DFT results

[r2SCAN] F6NaRhTl2 (space group Fm-3m, No. 225): vibrational entropy S_vib at T = 50 K = 62 J/(mol K), vibrational entropy S_vib at T = 100 K = 139 J/(mol K), vibrational entropy S_vib at T = 200 K = 257 J/(mol K), vibrational entropy S_vib at T = 298 K = 341 J/(mol K), vibrational entropy S_vib at T = 600 K = 504 J/(mol K), vibrational entropy S_vib at T = 1000 K = 628 J/(mol K)
[PBEsol] half-Heusler AsCoTi (space group F-43m, No. 216): min. optical phonon freq. at Γ (imag. as negative) = 258.1 cm^-1, mean electronic dielectric constant ε∞ = 18.97, orientation-averaged linear thermal expansion coefficient αL(300 K) = 7.482 ppm/°C, overall Grueneisen parameter (T = 300 K) = 1.555, Cp at 300 K = 67.56 J/(mol K), standard entropy at 298.15 K = 72.69 J/(mol K)
[r2SCAN] Nb4RhPt3 (space group C2/m): energy above the ground-state hull = 0.0 meV atom⁻¹, atomization energy per atom = 6.69 eV atom⁻¹, density of states at the Fermi energy = 0.58 per eV per atom, unenhanced Sommerfeld coefficient γ = 10.96 mJ/(mol K²), crystal density = 13.74 g/cm³, heat of formation with spin-orbit effects included = -0.661 eV atom⁻¹
[r2SCAN] InPd2Sr (space group Pmmn, No. 59): energy above the ground-state hull = 10 meV atom⁻¹, atomization energy per atom = 3.80 eV atom⁻¹, density of states at the Fermi energy = 0.30 per eV per atom, unenhanced Sommerfeld coefficient γ = 2.80 mJ/(mol K²), crystal density = 7.24 g/cm³
[r2SCAN] Al10CaCu2 (space group Fmmm, No. 69): energy above the ground-state hull = 54 meV atom⁻¹, atomization energy per atom = 3.67 eV atom⁻¹, density of states at the Fermi energy = 0.33 per eV per atom, unenhanced Sommerfeld coefficient γ = 10.1 mJ/(mol K²), crystal density = 3.38 g/cm³
[r2SCAN] In9Zr2 (space group P-3m1, No. 164): energy above the ground-state hull = 24 meV atom⁻¹, atomization energy per atom = 3.23 eV atom⁻¹, density of states at the Fermi energy = 0.48 per eV per atom, unenhanced Sommerfeld coefficient γ = 12.3 mJ/(mol K²), crystal density = 7.62 g/cm³
[r2SCAN+rVV10] amorphous (SiO2)0.694(B2O3)0.108(BaO)0.031(Na2O)0.104(K2O)0.063 (remark: a learned potential made the glass): vibrational entropy at 300 K = 2.08 k_B per atom, zero-point vibrational energy (ZPVE) = 97.0 meV atom⁻¹
[r2SCAN] KPdSn (space group C2/m, No. 12): energy above the ground-state hull = 0.0 meV atom⁻¹, atomization energy per atom = 3.18 eV atom⁻¹, density of states at the Fermi energy = 0.23 per eV per atom, unenhanced Sommerfeld coefficient γ = 1.62 mJ/(mol K²), crystal density = 4.93 g/cm³, heat of formation with spin-orbit effects included = -0.439 eV atom⁻¹
[LDA] AlLa2Mg (space group Fm-3m, No. 225): min. optical phonon freq. at Γ (imag. as negative) = 125.2 cm^-1, orientation-averaged linear thermal expansion coefficient αL(300 K) = 11.24 ppm/°C, overall Grueneisen parameter (T = 300 K) = 1.055, Cp at 300 K = 98.60 J/(mol K), standard entropy at 298.15 K = 159.64 J/(mol K)
[r2SCAN] Co6Ge6U (space group P6/mmm, No. 191): energy above the ground-state hull = 122 meV atom⁻¹, atomization energy per atom = 4.49 eV atom⁻¹, density of states at the Fermi energy = 0.42 per eV per atom, unenhanced Sommerfeld coefficient γ = 12.7 mJ/(mol K²), crystal density = 9.82 g/cm³, heat of formation with spin-orbit effects included = -0.103 eV atom⁻¹
[r2SCAN] Fe11Si5 (space group Pm-3m): energy above the ground-state hull = 64 meV atom⁻¹, atomization energy per atom = 4.83 eV atom⁻¹, density of states at the Fermi energy = 0.53 per eV per atom, unenhanced Sommerfeld coefficient γ = 20.0 mJ/(mol K²), crystal density = 7.39 g/cm³
[r2SCAN] CoTiZn (space group Cmcm, No. 63): energy above the ground-state hull = 78 meV atom⁻¹, atomization energy per atom = 3.87 eV atom⁻¹, density of states at the Fermi energy = 0.53 per eV per atom, unenhanced Sommerfeld coefficient γ = 3.72 mJ/(mol K²), crystal density = 7.16 g/cm³
[r2SCAN] CoGeNb (space group F-43m, No. 216): vibrational entropy S_vib at T = 50 K = 3.0 J/(mol K), vibrational entropy S_vib at T = 100 K = 17.7 J/(mol K), vibrational entropy S_vib at T = 200 K = 51.9 J/(mol K), vibrational entropy S_vib at T = 298 K = 77.7 J/(mol K), vibrational entropy S_vib at T = 600 K = 127.2 J/(mol K), vibrational entropy S_vib at T = 1000 K = 165.0 J/(mol K)
[r2SCAN] Ru2Ta3V (space group Cmmm, No. 65): energy above the ground-state hull = 0.0 meV atom⁻¹, atomization energy per atom = 7.25 eV atom⁻¹, density of states at the Fermi energy = 0.45 per eV per atom, unenhanced Sommerfeld coefficient γ = 6.42 mJ/(mol K²), crystal density = 14.15 g/cm³, heat of formation with spin-orbit effects included = -0.402 eV atom⁻¹
[r2SCAN, quasi-harmonic to first order, at constant pressure, with the electrons' part, if any] pyrochlore Lu2O7Sn2: heat capacity at constant pressure at 300 K (r2SCAN) = 218 J/(mol K) [expt.: heat capacity 212.4 J/(mol K) (powder, 298.15 K, adiabatic calorimetry)]
[r2SCAN+rVV10] La2AsBr2 (space group P-3m1): energy above the ground-state hull = 0.0 meV atom⁻¹, atomization energy per atom = 4.95 eV atom⁻¹, density of states at the Fermi energy = 0.34 per eV per atom, unenhanced Sommerfeld coefficient γ = 3.95 mJ/(mol K²), crystal density = 5.26 g/cm³
[r2SCAN] IrGaGe2 (space group Cmcm): energy above the ground-state hull = 131 meV atom⁻¹, atomization energy per atom = 4.62 eV atom⁻¹, density of states at the Fermi energy = 0.19 per eV per atom, unenhanced Sommerfeld coefficient γ = 1.80 mJ/(mol K²), crystal density = 10.24 g/cm³, heat of formation with spin-orbit effects included = -0.180 eV atom⁻¹
[r2SCAN] In2La8Rh (space group C2/m, No. 12): energy above the ground-state hull = 26 meV atom⁻¹, atomization energy per atom = 4.22 eV atom⁻¹, density of states at the Fermi energy = 0.98 per eV per atom, unenhanced Sommerfeld coefficient γ = 25.5 mJ/(mol K²), crystal density = 6.88 g/cm³
[PET-OMAD-S (machine-learned potential)] GeO4Ti (space group P2/c, No. 13): min. optical phonon freq. at Γ (imag. as negative) = 159.9 cm^-1, orientation-averaged linear thermal expansion coefficient αL(300 K) = 6.186 ppm/°C, overall Grueneisen parameter (T = 300 K) = 1.358, Cp at 300 K = 109.68 J/(mol K), standard entropy at 298.15 K = 89.82 J/(mol K)
[r2SCAN+rVV10] Ag2K2Te4U (space group C2/m, No. 12): energy above the ground-state hull = 0.0 meV atom⁻¹, atomization energy per atom = 3.59 eV atom⁻¹, density of states at the Fermi energy = 0.26 per eV per atom, unenhanced Sommerfeld coefficient γ = 5.58 mJ/(mol K²), crystal density = 6.10 g/cm³, heat of formation with spin-orbit effects included = -0.897 eV atom⁻¹
[r2SCAN] BaCaPb (space group Pnma): vibrational entropy S_vib at T = 50 K = 32.1 J/(mol K), vibrational entropy S_vib at T = 100 K = 70.5 J/(mol K), vibrational entropy S_vib at T = 200 K = 117.9 J/(mol K), vibrational entropy S_vib at T = 298 K = 147.0 J/(mol K), vibrational entropy S_vib at T = 600 K = 198.6 J/(mol K), vibrational entropy S_vib at T = 1000 K = 236.7 J/(mol K)
[r2SCAN] La7P12Pd17 (space group C2/m, No. 12): energy above the ground-state hull = 18 meV atom⁻¹, atomization energy per atom = 4.91 eV atom⁻¹, density of states at the Fermi energy = 0.47 per eV per atom, unenhanced Sommerfeld coefficient γ = 40.3 mJ/(mol K²), crystal density = 8.15 g/cm³
[r2SCAN] CuLaRhSn2 (space group P2_1/m, No. 11): energy above the ground-state hull = 9 meV atom⁻¹, atomization energy per atom = 4.62 eV atom⁻¹, density of states at the Fermi energy = 0.49 per eV per atom, unenhanced Sommerfeld coefficient γ = 5.75 mJ/(mol K²), crystal density = 8.28 g/cm³, heat of formation with spin-orbit effects included = -0.665 eV atom⁻¹
[PBEsol+DMFT] CuPd2Pt3 (space group P-3m1, No. 164), at 3 gigapascals: Sommerfeld coefficient γ = 20.808 mJ/(mol K²)